DFT-r2SCAN run on sodium indium sulfide (NaInS2) (R-3m, rhombohedral), for T = 300 K finished: cubic forces at classical thermal displacements percent of harmonic = 22, four phonon percent of heat carrying phonons scattering = 9, tunnelling percent of conductivity = 6
DFT-r2SCAN run on Sc-Rh-In compound ScRhIn (Cmcm, orthorhombic) finished: interband ε2 (0.5 eV) = 66, interband ε2 (0.75 eV) = 28, interband ε2 (1 eV) = 28, interband ε2 (1.25 eV) = 29, interband ε2 (1.5 eV) = 23, interband ε2 (2 eV) = 18
DFT-r2SCAN run on CaCuAs (P63/mmc) finished: energy above hull = 0.0 meV/atom, cohesive energy = 3.90 eV/atom, density = 4.98 g/cm³
DFT-r2SCAN run on calcium neptunium vanadium oxide (Ca2NpVO6) (P21/c, monoclinic) finished: electron mass (at 7° from c) = 1.6 m_e, electron mass (along b) = 3.2 m_e, electron mass (at 7° from the normal to the bc plane) = 4.2 m_e
DFT-PBEsol run on SnPb4Se4Te (R3m, rhombohedral) finished: energy of formation = -0.5 eV/atom
r2SCAN+rVV10 run on Fe5Ga (C2/m), spins ferromagnetic (remark: doubtful: it includes the strain energy of another functional's geometry) finished: energy of formation = -0.1 eV/atom
DFT-r2SCAN run on Zr4InC2Sb (P-6m2) finished: colour CIELAB (L*) = 77, colour CIELAB (a*) = -1, colour CIELAB (b*) = 8, colour CIELAB (C*) = 9
r2SCAN+rVV10 run on NbGa3(001)/iron disulfide (100) interface (remark: this method failed a lab check: work of separation) finished: work of separation = 2.21 J/m²
DFT-r2SCAN run on ScMnFeC2 (I-4m2) finished: colour CIELAB (L*) = 76, colour CIELAB (a*) = 0.00, colour CIELAB (b*) = 2, colour CIELAB (C*) = 2
DFT-r2SCAN run on Ba-Ag-Sn-Bi compound Ba2Ag4Sn3Bi (P-4m2, tetragonal) finished: shear modulus = 16.5 GPa, Young's modulus = 44.8 GPa, Poisson ratio = 0.36, density = 7.67 g/cm³, hydrostatic bulk modulus = 52.8 GPa
DFT-HSE06 run on demicheleite-(I) (bismuth sulfoiodide) (Pnma, orthorhombic) finished: energy of formation = -0.4 eV/atom; vs experiment: formation enthalpy = -120 kJ/mol (at 298 K, by electromotive force measurements)
RPBE run on YNiSb2 (P4/nmm), (001) surface (remark: on the Sb side of (001), next to Sb and Y) finished: energy of CO's fragments side by side in RPBE = 1.26 eV
r2SCAN+rVV10 run on Cmcm FeAl6(001) on P63/mmc MoTe2(0001) finished: shortest distance across = 2.77 Å, interface dipole = 0.14 eV
DFT-r2SCAN run on lutetium iridium germanide (Lu4Ir7Ge6) (Im-3m, cubic) finished: field gradient Vzz (Lu) = 38.2 ×10²¹ V/m², field gradient's asymmetry (Lu) = 0.00, quadrupole coupling size (Lu) = 3226 MHz, highest NQR line (Lu) = 691 MHz, field gradient's asymmetry (Ge) = 0.00
DFT-r2SCAN run on Pt-Cu-Au compound Pt4Cu7Au (P-3m1, trigonal) finished: interband ε2 (3 eV) = 9.6, interband ε2 (5 eV) = 5.1
DFT-r2SCAN run on TaMn (I41/amd) finished: net moment = 0.0 μB/atom
r2SCAN+rVV10 run on PbFI/HfSSe heterobilayer finished: binding energy = 11.5 meV/Å², spacing = 3.60 Å, interface dipole = -0.142 eV
DFT-r2SCAN run on zirconium nickel arsenide (ZrNiAs) (P-6m2, hexagonal) finished: elastic constant (C11) = 308 GPa, elastic constant (C12) = 153 GPa, elastic constant (C13) = 94.8 GPa, elastic constant (C33) = 208 GPa, elastic constant (C44) = 88.1 GPa
DFT-r2SCAN run on Sc-Ag-Au compound ScAg2Au (Pmmn, orthorhombic) finished: volume = 18 Å³/atom
the study of adsorption in HSE06+D4 (starting from r2SCAN's structures) run on BeCu2SiSe2S2 (C2, monoclinic), (100) facet, slab: large finished: adsorption energy of CO by HSE06+D4 = -0.87 eV
r2SCAN+rVV10 run on bismuth selenide/gallium(II) sulfide heterobilayer finished: binding energy = 12.81 meV/Å², spacing = 3.411 Å, interface dipole = 0.059 eV
r2SCAN+rVV10 run on HfRu(111)/magnesium heptaboride (001) interface (remark: this method failed a lab check: work of separation) finished: work of separation = 4.07 J/m²
DFT-r2SCAN run on Sc3Co2Ge3 (Cmcm) finished: mean Bader basin volume (Sc) = 11.5 Å³, mean Bader basin volume (Co) = 16.0 Å³, mean Bader basin volume (Ge) = 21.8 Å³
DFT-r2SCAN run on C14H14MnN10 (P21/c) finished: Neel temperature = 68 K, mean field temperature = 164 K, Curie Weiss temperature = -167 K, magnon bandwidth = 17 meV, fastest magnon speed = 11 km/s, slowest magnon speed = 0.20 km/s